Crystal, Space group, System, Functional, Result, lab value
InAl4P5, Imm2, +2.25% shear strain between [100] and [001], r2SCANh, "theoretical direct gap E_g,dir 2.219 eV", -
ordered Cd₀.₅Zn₀.₅Se, "P3m1, trigonal", -, HSE06, "theoretical direct gap E_g,dir 1.479 eV", "Cd0.5Zn0.5Se (alloy, F-43m): band gap 2.1 eV (experimental value quoted from Adachi's 2009 compilation)"
NbPo₂H, "R3m, rhombohedral", "free-standing 2D crystal, N = 2 layers", HISS, "theoretical direct gap E_g,dir 2.040 eV", -
silver antimony sulfide, "Pnma, orthorhombic", (010)-plane biaxial strain: -0.5%, PBEsol, "theoretical direct gap E_g,dir 1.242 eV", "unstrained AgSbS2 (miargyrite, monoclinic, Cc): band gap 1.72 eV (powder, diffuse reflectance spectroscopy)"
LaPtSbO₆, "P312, trigonal", "(0001) plane strained biaxially by +1.6%, remaining dimensions unchanged", HSE06, "theoretical direct gap E_g,dir 4.096 eV", -
CsZnTlF4, I4mm, +2% uniaxial strain along [001], HSE06, "theoretical direct gap E_g,dir 5.667 eV", -
ordered Mg₀.₅Cd₀.₅S, "P-4m2, tetragonal", -, LAK, "theoretical direct gap E_g,dir 2.880 eV", -
CsBrF6, R-3m, "(11-20) surface, 8.6 Å film", HSE06, "theoretical direct gap E_g,dir 4.660 eV", -
In3Al3NP5, P3m1, -, HISS, "theoretical direct gap E_g,dir 0.657 eV; hole eff. mass (directional harmonic avg.) 0.332 m_0", -
ScIn₂AuO₆, "P-1, triclinic", -, r2SCAN0+SOC, "theoretical direct gap E_g,dir 4.640 eV", -
K2P2SO5, Imm2, -, HISS, "theoretical direct gap E_g,dir 6.235 eV", -
LiGaSeS, "I2₁2₁2₁, orthorhombic", -, GW (G0W0 from HSE06), "theoretical direct gap E_g,dir 4.476 eV", -
AlBAs₂, "P-4m2, tetragonal", -, HSE06, "theoretical direct gap E_g,dir 1.299 eV", -
C₅H₁₂Cl₂N₂Pd, "P2₁2₁2₁, orthorhombic", -, MVS, "theoretical direct gap E_g,dir 2.317 eV", -
MgBePb4S6, Cm, -, r2SCANh, "theoretical direct gap E_g,dir 2.818 eV", -
Na2SeO4, Cmcm, -1.5% uniaxial strain along [010], GLLB-SC, "theoretical direct gap E_g,dir 7.029 eV", -
ordered Mg₀.₂₅Hg₀.₇₅S₀.₂₅Te₀.₇₅, "Amm2, orthorhombic", -, HSE06, "theoretical direct gap E_g,dir 0.349 eV", -
YInSTe, "R3m, rhombohedral", -, N12-SX, "theoretical direct gap E_g,dir 2.921 eV; hole eff. mass (directional harmonic avg.) 0.363 m_0", -
Ga₃Cu₃SeS₅, "P31m, trigonal", -, HISS, "theoretical direct gap E_g,dir 2.021 eV", -
LiBeAs, "P4/nmm, tetragonal", (100)-plane biaxial strain: -3%, GW (G0W0 from PBE), "theoretical direct gap E_g,dir 1.644 eV", -
PbN₃Br, "P2₁/m, monoclinic", -, evGW0@PBEsol, "theoretical direct gap E_g,dir 4.178 eV; median ħω of optical transitions 6.465 eV", -
C14H12O8S4, P-1, -2% biaxial strain in the (001) plane, HSE06+D3, "theoretical direct gap E_g,dir 1.625 eV", -
Ag2HgGeSe4, I-42m, -, HSE06, "theoretical direct gap E_g,dir 0.514 eV", -
Mg2SeTe, P3m1, -, B1WC, "theoretical direct gap E_g,dir 2.628 eV", -